Simulation summary

BiSn4AsTe4 (space group R-3m, rhombohedral) by r2SCAN+rVV10 => E_form -0.21 eV/atom
ZrTiN (space group Cmmm, orthorhombic) by DFT (r2SCAN) => E_form -1.39 eV/atom
Hf6Ni8Ir8Si7 (space group Fm-3m, cubic) by DFT (r2SCAN) => E_form -0.88 eV/atom
LiSbTeO6 (space group R3) by DFT (r2SCAN) => E_form -1.43 eV/atom
Li5Ni3O8 (space group P2/c, monoclinic) by DFT (r2SCAN) => E_form -1.63 eV/atom
MnCrS2 (space group P-4m2, tetragonal) by DFT (r2SCAN) => E_form -0.89 eV/atom
PbBeO3 (space group C2/m, monoclinic) by DFT (r2SCAN) => E_form -1.59 eV/atom
LiMgVO4 (space group Imma, orthorhombic), non-spin-polarized by DFT (r2SCAN) => E_form -2.73 eV/atom
La3Yb3Sb4 (space group P4/nmm, tetragonal) by DFT (r2SCAN) => E_form -1.25 eV/atom
ordered W0.625Mo0.375 (space group R32, rhombohedral) by AM05 => E_form 0.09 eV/atom
SeO2 (space group Pmc21, orthorhombic) by DFT (r2SCAN) => E_form -0.66 eV/atom [experimental value: SeO2 (P42/mbc): formation enthalpy -230 kJ/mol (298 K)]
CaPdIn (space group P-62m) by DFT (r2SCAN) => E_form -0.75 eV/atom
spinel-like LiCoO2 by r2SCAN+U => E_form -1.70 eV/atom [experimental value: LiCoO2 (R-3m): formation enthalpy -678.1 kJ/mol, or -1.757 eV/atom (powder, 298 K, high-temperature oxide melt drop solution calorimetry)]
KFe2TaSe4 (space group Cm, monoclinic) by r2SCAN+rVV10 => E_form -0.73 eV/atom
LiTiP2S6 (space group P312, trigonal) by r2SCAN+rVV10 => E_form -0.83 eV/atom
K2TlInO2Se2 (space group Pmm2, orthorhombic), 2/2 superlattice by DFT (PBEsol) => E_form -0.89 eV/atom
SrGaSnH (space group P3m1, trigonal) by DFT (LDA) (remark: doubtful: it includes the strain energy of another functional's geometry) => E_form -0.56 eV/atom
Rb3Cd2F7 (space group I4/mmm, tetragonal) by DFT (r2SCAN) => E_form -2.74 eV/atom
YNi (space group Cmcm, orthorhombic) by DFT (PBE) => E_form -0.44 eV/atom
WTe (space group P63/m, hexagonal) by r2SCAN+rVV10 => E_form -0.03 eV/atom
clinopyroxene NaCrGe2O6 by DFT (r2SCAN) => E_form -2.04 eV/atom
AlV2BO8 (space group C2) by DFT (r2SCAN) => E_form -2.64 eV/atom
GaAl2P2N (space group Cm, monoclinic) by PET-OMat-S (machine-learned potential) => E_form -0.61 eV/atom
CsRbSnI6 (space group F-43m, cubic) by TPSS (remark: doubtful: it includes the strain energy of another functional's geometry) => E_form -1.01 eV/atom
SrIr2GeSi (space group I4mm, tetragonal) by DFT (r2SCAN) => E_form -0.85 eV/atom
CrMoCl6 (space group R3, rhombohedral) by DFT (PBE) => E_form -1.04 eV/atom
BaMnAsP (space group Imm2, orthorhombic) by DFT (r2SCAN) => E_form -1.00 eV/atom
Al5GaN4As2 (space group P31m) by PET-OMat-S (machine-learned potential) => E_form -0.69 eV/atom
SrMnRuGe2 (space group P4/nmm, tetragonal) by DFT (r2SCAN) => E_form -0.53 eV/atom
CaMg4Hg (space group Cmcm, orthorhombic) by DFT (r2SCAN) => E_form -0.18 eV/atom
RaMn(CO3)F2 (space group P63/m, hexagonal) by DFT (r2SCAN) => E_form -2.63 eV/atom
TbNiAl2 (space group Cmcm, orthorhombic) by DFT (r2SCAN) => E_form -0.68 eV/atom